Computed values

formula  space group  system  method  remark  result
Ba2ThAg2Se5  C2/m  (100) surface, 6.3 Å film  vdW-DF2  doubtful: it includes the strain energy of another functional's geometry  surface energy per unit area 0.64 J m⁻²
cubic TiMoCr4 intermetallic  F-43m  -  r2SCAN  -  compression modulus 244 GPa
cubic HfAu2In intermetallic  Fm-3m  Pb_In, site fraction 1/8  r2SCAN  -  lattice parameter a 6.761 Å; mean dopant–neighbour distance over the 8 closest atoms 3.004 Å; lattice volume change on a per-atom basis 1.126 %
monoclinic GdO2H2Cl  P21/m  -  PBEsol ΔSCF, scaled to measurement  -  predicted lowest Ce³⁺ 4f → 5d excitation energy 3.93 eV
hexagonal Ca3Mg3In2Ga intermetallic  P-62m  -  r2SCAN  -  unscreened plasma frequency 4.06 eV; square root of the mean-square Fermi velocity 5.35 ×10⁵ m/s; resistivity–mean free path product (ρλ) 17.0 ×10⁻¹⁶ Ω m²; minimum plasma energy ħω_p 3.31 eV; largest principal plasma frequency 5.25 eV; ρλ product along the best axis 11.5 ×10⁻¹⁶ Ω m²
monoclinic calcium phosphide (Ca3P2)  C2/m  absolute temperature 600 K  r2SCAN+rVV10  -  lattice contribution to the thermal conductivity parallel to a 1.5 W/(m·K); κ_lat (b axis) 1.5 W/(m·K); κ_L along c 1.5 W/(m·K)
monoclinic calcium yttrium molybdenum oxide (Ca2YMoO6)  P21/c  -  r2SCAN+U and HSE06  -  optical dielectric constant 4.36; ionic contribution to the dielectric constant 26.2; index of refraction 2.09; birefringence 0.039; below-gap reflectance 0.124; electronic polarisability 16.3 Å³ per formula unit
tetragonal Ti5VZn2 intermetallic  I4/mmm  -  r2SCAN  -  density 5.43 g cm⁻³
orthorhombic indium chromium tungsten oxide (In2CrWO8)  Cmmm  -  r2SCAN+U  -  In 5s electron count per atom (filled states) 0.5; occupied In 5s band centre relative to the VBM -5.55 eV; In 5p electron count per atom (filled states) 0.6; occupied In 5p band centre relative to the VBM -4.06 eV; Cr 3d electron count per atom (filled states) 3.9; occupied Cr 3d band centre relative to the VBM -3.06 eV
K3RhO2  Pnma  -  HSE06  -  calculated smallest valence-to-conduction band separation at the same k-point 3.25 eV
cubic RuIrZnSn intermetallic  F-43m  -  r2SCAN  -  Re(ε) at 633 nm 6.2; ε_2 at 633 nm 15
AgMoSbO6  P-31c  O vacancy, in the growth that favours it most  r2SCAN with HSE06 band edges  further charges may be stable; The perfect crystal gains by a distortion that a defect or a carrier set off in another calculation, so it is probably unstable at 0 K, and these numbers are for the undistorted form  defect formation enthalpy with the Fermi energy at midgap 0.91 eV
Mg5Rh4Ir  P4/mmm  -  r2SCAN  -  single-crystal elastic constant C11 200 GPa; single-crystal elastic constant C12 97.9 GPa; single-crystal elastic constant C13 102 GPa; single-crystal elastic constant C33 199 GPa; single-crystal elastic constant C44 83.4 GPa; single-crystal elastic constant C66 84.9 GPa
monoclinic silver bismuth oxide (AgBiO2)  C2/m  -  r2SCAN  -  mean Bader charge on silver atoms 0.51 e; mean Bader charge on bismuth atoms 1.89 e; mean Bader charge on oxygen atoms -1.20 e
CePu4Co3  P4/mbm  -  r2SCAN  -  (ρλ)_max (worst transport axis) 32.3 ×10⁻¹⁶ Ω m²; charge-current spin polarization P_j 10 %
CaIn2Sb  I-4m2  -  r2SCAN+rVV10  -  formation enthalpy -0.45 eV per atom